{"formula": "InAlAs2", "sg": "R3m", "xc": "HSE", "electronic dielectric constant": 9.48, "index of refraction": 3.08, "refractive index anisotropy (Δn)": 0.025, "reflectivity below the band gap": 0.260, "electronic polarizability [Å³ per formula unit]": 17.8}
{"formula": "ScAs₃S₆", "sg": "P2₁/m, monoclinic", "xc": "r²SCAN and r²SCAN+rVV10", "remark": "has imaginary modes", "electronic dielectric constant": 9.68, "index of refraction": 3.11, "refractive index anisotropy (Δn)": 0.715, "reflectivity below the band gap": 0.264, "electronic polarizability [Å³ per formula unit]": 38.2, "highest polar longitudinal optical phonon frequency [cm⁻¹]": 393}
{"formula": "HfRhBi", "sg": "F-43m", "xc": "HSE", "electronic dielectric constant": 16.9, "index of refraction": 4.11, "refractive index anisotropy (Δn)": 0.000, "reflectivity below the band gap": 0.370, "electronic polarizability [Å³ per formula unit]": 13.0}
{"formula": "Ag₆TaVS₈", "sg": "P4̄m2, tetragonal", "xc": "r²SCAN and r²SCAN+rVV10", "electronic dielectric constant": 4.99, "ε_ion": 0.41, "index of refraction": 2.23, "refractive index anisotropy (Δn)": 0.001, "reflectivity below the band gap": 0.145, "electronic polarizability [Å³ per formula unit]": 57.9}
{"formula": "Mg2Ge3O8", "sg": "C2/m", "xc": "r²SCAN", "electronic dielectric constant": 3.28, "ε_ion": 6.04, "index of refraction": 1.81, "refractive index anisotropy (Δn)": 0.143, "reflectivity below the band gap": 0.083, "electronic polarizability [Å³ per formula unit]": 13.9}
{"formula": "Ba₃CdTa₂O₉", "sg": "P3̄m1, trigonal", "xc": "HSE", "electronic dielectric constant": 4.16, "index of refraction": 2.04, "refractive index anisotropy (Δn)": 0.021, "reflectivity below the band gap": 0.117, "electronic polarizability [Å³ per formula unit]": 26.7}
{"formula": "GePo₃O₈", "sg": "Ia3̄, cubic", "xc": "HSE", "electronic dielectric constant": 5.19, "frequency of the lowest Γ-point optical mode [cm⁻¹]": 64, "frequency of the highest optical mode at the Γ point (LO–TO splitting included) [cm⁻¹]": 773}
{"formula": "GeS", "sg": "Imm2, orthorhombic", "xc": "HSE", "electronic dielectric constant": 7.71, "index of refraction": 2.78, "refractive index anisotropy (Δn)": 0.387, "reflectivity below the band gap": 0.221, "electronic polarizability [Å³ per formula unit]": 7.88, "expt.": "GeS (Pnma): electronic permittivity 14.8 (along c), refractive index 3.267 (at 589 nm)"}
{"formula": "GeI2", "sg": "R-3m", "xc": "HSE", "electronic dielectric constant": 6.78, "index of refraction": 2.60, "refractive index anisotropy (Δn)": 0.552, "reflectivity below the band gap": 0.198, "electronic polarizability [Å³ per formula unit]": 16.8}
{"formula": "Fe2Cr(PO4)3", "sg": "R-3c", "xc": "HSE", "electronic dielectric constant": 3.45, "index of refraction": 1.86, "refractive index anisotropy (Δn)": 0.013, "reflectivity below the band gap": 0.090, "electronic polarizability [Å³ per formula unit]": 22.6}
{"formula": "Cu2HgSiSe2S2", "sg": "Fmm2", "xc": "HSE", "electronic dielectric constant": 7.61, "index of refraction": 2.76, "refractive index anisotropy (Δn)": 0.223, "reflectivity below the band gap": 0.219, "electronic polarizability [Å³ per formula unit]": 27.4}
{"formula": "MgV₃O₆", "sg": "P1, triclinic", "xc": "r²SCAN+U and HSE06", "electronic dielectric constant": 4.91, "ε_ion": 7.30, "index of refraction": 2.22, "refractive index anisotropy (Δn)": 0.243, "reflectivity below the band gap": 0.143, "electronic polarizability [Å³ per formula unit]": 15.2}